Q: What does r2SCAN+rVV10 give for K3WOS3Cl (Pca21)?
A: The cell volume per atom is 26.2 Å³/atom.
As measured, it has a volume of 27.15 Å³/atom (diffraction).

Q: What does r2SCAN meta-GGA give for thallium molybdate (Tl2MoO4) (#5)?
A: The first-order pressure coefficient of the electronic gap is -173 meV/GPa, the calculated dE_g/d ln V is 3.89 eV, the calculated dE_g^dir/d ln V is 3.85 eV and the K is 22.5 GPa.

Task: estimate the r2SCAN meta-GGA result for the (011) face of TaNb2B4 (#71) (B termination above B and B and, on the other side, Nb termination above Ta).
Answer: average surface energy 3.67 J/m2 and average tensile surface stress (τ_11 + τ_22)/2 2.7 N/m

Q: What does r2SCAN meta-GGA give for Hg3Se2Te (#25)?
A: The lowest optical phonon frequency at Γ (imaginary shown as negative) is 12.28 cm⁻¹.